Computed values

When Sr2MgIn4Al3 [P-4m2] is calculated with r²SCAN, the worst-axis ρ_0λ is 88.9 ×10⁻¹⁶ Ω m².

When D019 TiAl3 is calculated with r²SCAN, the G is 76.3 GPa, the tensile modulus is 187 GPa, the negative ratio of transverse to axial strain is 0.23, the density is 3.43 g/cm³, the hydrostatic bulk modulus is 113 GPa and the universal anisotropy index A^U is 0.03. Experimentally, TiAl3 (tI8, I4/mmm) has a shear modulus of 93 GPa (polycrystal, average of single-crystal constants) and a bulk modulus of 105.6 GPa (polycrystal, average of single-crystal constants). Experimentally, TiAl3 (I4/mmm) has a Young's modulus of 215 GPa, a Poisson's ratio of 0.196 (ultrasonic pulse echo) and a density of 3.3 g/cm³.

When Ni58Zr35Si7 metallic glass is calculated with r²SCAN (remark: a learned potential made the glass), the density is 7.67 g/cm³.

We ran HISS+SOC on a (010)-oriented surface of Nb2RhAu2 [Immm, no. 71] (8.0 Å thick layer) and found that its computed E_g is 0.00 eV.

We ran r2SCAN+rVV10 on ZrSSe on Mo0.5W0.5Se2 and found that its areal binding energy is 15.7 meV/Å^2, its van der Waals gap is 3.49 Å and its interface dipole energy is 0.0988 eV.

We ran r²SCAN on RuSi [P21/c, no. 14] and found that its 46 component of the elastic stiffness tensor in Voigt notation is -7.2 GPa.

We ran r2SCAN+rVV10 with HSE06 band edges on TiNiSn(110) on a GaSb(110) substrate and found that its valence band discontinuity ΔE_v (positive if higher in TiNiSn) is -0.20 eV and its conduction band discontinuity ΔE_c (positive if higher in TiNiSn) is -0.22 eV.

We ran r²SCAN on Pb2OClF [Cmme] and found that its principal EFG component V_zz at the Pb site is -38.7 ×10²¹ V/m², its η_Q(Pb) is 0.78, its principal EFG component V_zz at the O site is 0.72 ×10²¹ V/m², its η_Q(O) is 0.47, its magnitude of C_Q(O) is 0.444 MHz and its highest O NQR frequency is 0.128 MHz.